rhombohedral Pd4 Zn3 Zr1 (space group R-3m); r²SCAN; colour CIELAB (L*) 75; colour CIELAB (a*) -2; colour CIELAB (b*) 0.00; colour CIELAB (C*) 2
TiFeRhAl (space group F-43m), electrons; r2SCAN with spin–orbit coupling (remark: The undoped crystal's own electrons and holes change the coefficient by 10 μV/K or more up to 10¹⁸ per cm³ at 300 K, up to 10¹⁹ at 600 K and up to 10²⁰ at 900 K, and the second set's often at heavier doping and lower temperature too. Those values, of which some even have their sign reversed, hang on the gap, and on giving electrons and holes the same relaxation time. HSE06 gives these bands a gap of 1.28 eV); highest power factor over relaxation time (300 K) 48 ×10¹⁰ W/(m K² s); highest power factor over relaxation time (600 K) 84 ×10¹⁰ W/(m K² s); highest power factor over relaxation time (900 K) 110 ×10¹⁰ W/(m K² s)
orthorhombic Al2 Hf1 Sc1 (space group Cmmm); r²SCAN; states at the Fermi level 0.60 per eV per atom
monoclinic In3 Na4 O24 Sc1 Si8 (space group C2); r²SCAN; energy above hull 0.0 meV/atom; cohesive energy 5.79 eV/atom; density 3.91 g/cm³
rhombohedral N1 Pt1 Ti2 (space group R-3m); PBEsol; lowest optical phonon at the zone centre (negative if imaginary) 105.6 cm⁻¹; resistivity from phonons at 300 K (in the basal plane) 17.30 μΩ cm; resistivity from phonons at 300 K (along c) 73.49 μΩ cm; electron-phonon coupling constant λ 0.381; electrons' mean free path at 300 K 5.841 nm
monoclinic K2 O6 Os1 Rb3 (space group C2/m); r²SCAN; energy above hull 0.0 meV/atom; cohesive energy 3.93 eV/atom; density 4.84 g/cm³; formation energy with spin-orbit coupling -1.511 eV/atom
orthorhombic Fe2 Ge1 S4 (space group Pnma); HSE06; theoretical band gap 2.09 eV; vs observed: band gap = 1.36 eV (direct)
trigonal ordered Mg0.375Hg0.125Zn0.5S (space group P3m1); PBEsol (remark: without LO-TO splitting); highest zone-center phonon frequency 402 cm-1
orthorhombic B1 La1 Se3 (space group Pna21); r²SCAN; hole Frohlich coupling 2.10; hole polaron binding 45 meV; hole polaron mass 1.5 m_e; mean longitudinal polar phonon 21 meV
orthorhombic Cs3 O3 Ru1 (space group Cmcm); r2SCAN+rVV10; hole mass (along b) 20 m_e; hole mass (along c) 23 m_e
Aurivillius-phase CaBi2Ta2O9 (space group Cmc21), substitutional lead impurity at the bismuth site (Pb_{Bi}); HSE06; transition level above valence band (+1/-1) 1.25 eV; transition level below conduction band (+1/-1) 3.00 eV
triclinic Ba1 F8 Sn2 Zn1 (space group P-1); r2SCAN+rVV10; layer ionisation energy 6.64 eV; layer electron affinity 1.62 eV; layer thickness between outermost nuclei 4.86 Å; layer spacing in the crystal 6.03 Å; shortest contact between layers 2.55 Å
trigonal ordered Mg0.25Zn0.75Se0.5Te0.5 (space group P3m1), under 6 GPa; PET-OMat-S+D3(BJ) (machine-learned potential); volume 24.0 Å³/atom
triclinic C3H4N8O4 (space group P-1); HSE06; theoretical least direct gap 4.35 eV; theoretical band gap with spin-orbit coupling 4.29 eV
tetragonal In1 Pt9 Sn2 (space group P4/mmm), neutral vacancy on the tin sublattice (V_{Sn}), relative to the pure elements, supercell of 24 atoms; rev-vdW-DF2 (remark: doubtful: it includes the strain energy of another functional's geometry); formation energy 2.18 eV
wurtzite-derived BeSiN2; r²SCAN; theoretical least direct gap 5.96 eV
ScPt3/GaN(0001) contact; r2SCAN with HSE06 band edges (remark: this method failed its lab check); electron barrier 1.54 eV; hole barrier 1.62 eV
trigonal Bi6 Ga5 In1 (space group P3m1), ε_biax = -1% in the (0001) plane; r²SCAN; strain normal to the (0001) plane 0.599 %
hexagonal AlB2(10-11) on c-BN(110); r2SCAN+rVV10 (remark: this method failed a lab check: work of separation); work of separation 1.65 J/m²
tetragonal Fe1 Pt3 (space group P4/mmm); r2SCAN-L; volume 14.9 Å³/atom; vs observed: Fe1 Pt3 (Pm-3m): volume = 14.42 Å³/atom (diffraction)
cubic F6 Hg1 K1 Zn1 (space group F-43m); r²SCAN; density 4.88 g/cm³; energy above competing phases 51 meV/atom; cohesive energy 3.00 eV/atom; states at Fermi level 0.28 per eV per atom
CuGa0.875B0.125Se2 (space group I-42d), random alloy; r²SCAN; mean nearest neighbour distances (Ga–Se) 2.43 Å; mean nearest neighbour distances (B–Se) 2.13 Å
fcc Ag(111) on cubic Ti2C(111), fit 2; r2SCAN+rVV10; work of separation 3.24 J/m²; shortest distance across 2.61 Å; contact potential -0.301 eV
tetragonal B2 Fe2 Nb1 (space group I4/mmm); r²SCAN; shear modulus 150 GPa; Young's modulus 374 GPa; Poisson ratio 0.24; density 7.47 g/cm³; hydrostatic bulk modulus 242 GPa; universal anisotropy index 1.4